DFT results

Compound	Symmetry	System	Theory	Volume [A^3/atom]	lab value
Ta6VW5	Immm	-	r2SCAN	16.7	-
B19 VPt	Pmma	+2.4% uniaxial strain along [100]	PBEsol	14.0	unstrained VPt (P4/mmm): volume = 14.08 Å³/atom (diffraction)
SnGe3	P3m1	-1% uniaxial strain along [11-20]	PBEsol	25.5	-
CdHg2ZnTeS3	Amm2	-	r²SCAN+D3(BJ)	25.9	-
Zn7Al	Fm-3m	-	PET-MAD-S 1.6 (machine-learned potential)	14.5	-
C14H14N4O6	P-1	-	r²SCAN+D3(BJ)	8.7	volume = 8.87 Å³/atom (100 K, diffraction)
RuPt3	Pmmm	-	BEEF-vdW	15.4	-
Ag2Cu3In	P-62m	-	LDA	14.2	-
Pu2H2IBr3	P3m1	-	r²SCAN+rVV10	24.5	-
Ra3Zr2S7	I4/mmm	-	r²SCAN+rVV10	27.5	-
NbVGe2Sb2	P4mm	-	r2SCAN	18.2	-
AuAgCl6	R-3	under biaxial strain of -1% in the (0001) plane	HSE06	25.1	-